Computed values

formula; space group; case; functional; result; expt.
monoclinic CaPtGaSn; No. 12; -; DFT (r2SCAN); "electron occupation of the 5s subshell per tin atom 1.5; occupied Sn 5s band center relative to the Fermi level -7.72 eV; electron occupation of the 5p subshell per tin atom 2.9; occupied Sn 5p band center relative to the Fermi level -3.39 eV"; -
Ta4ZnB; P4/mcc; -; DFT (r2SCAN); "mean Ta Bader volume 16.0 Å^3; mean Zn Bader volume 15.0 Å^3; mean B Bader volume 11.2 Å^3"; -
monoclinic HgZn2Se3; No. 9; (010) face, 6.2 Å thick film; HSE03; surface EA 3.9 eV; -
monoclinic SrY2F8; No. 12; [001] axis strained uniaxially by -1%; DFT (r2SCAN); "ΔE vs. the undeformed cell 0.587 meV atom⁻¹; uniaxial tensile stress (negative in compression) -1.438 GPa"; -
PrNi; Cmcm; -; revPBE; "cell length a 3.924 Å; b-axis lattice constant 10.873 Å; c lattice constant 4.358 Å"; a = 3.831, b = 10.543, c = 4.369 Å (diffraction, on the paper's own axes)
trigonal Ca3Au4Zn2In2; No. 164; neutral native zinc interstitial, 33-atom host supercell; DFT (PBEsol); density of electronic states g(E) within roughly 0.4 eV on either side of the Fermi level 0.444 states/eV per atom; -
rhombohedral Mn3Cu3Se8; No. 166; iron-for-copper substitution (4-fold site), 1-in-6 replacement; DFT (r2SCAN); "density of electronic states g(E) within roughly 0.4 eV on either side of the Fermi level 0.492 states/eV per atom; spin polarisation near the Fermi level 29.36 %; cell spin magnetic moment 21.27 μ_B; largest local spin magnetic moment μ_spin 3.467 μ_B"; -
tetragonal Cd2SnGeAs4; No. 82; -; DFT (r2SCAN); lowest q = 0 optical phonon frequency ν_opt (minus sign if imaginary) 45.37 cm-1; -
tetragonal MgCdZn2Te4; No. 121; -; the RPA on the volume (on r2SCAN's orbitals); V0 (RPA) 31.13 Å³ per atom; -
Ge3N4; P31c; Cr on Ge's site; r2SCAN, against HSE06's band edges; "donor level below the CBM 2.79 eV; acceptor CTL w.r.t. VBM 3.15 eV; energy separation between the deepest defect level and the nearest band edge 1.00 eV"; -
RbAuBr4; P21/c; O on Br's site, site 4e at 0.46 0.7 0.33; r2SCAN+rVV10 with HSE06 band edges; "E(0/+1) - E_VBM 1.23 eV; E_CBM - E(0/+1) 1.20 eV; E(−1/0) - E_VBM 1.79 eV; E_CBM - E(−1/0) 0.65 eV"; -
monoclinic Na2ZnBe2O4; No. 12; -; DFT (r2SCAN); electron effective mass 0.44 m₀; -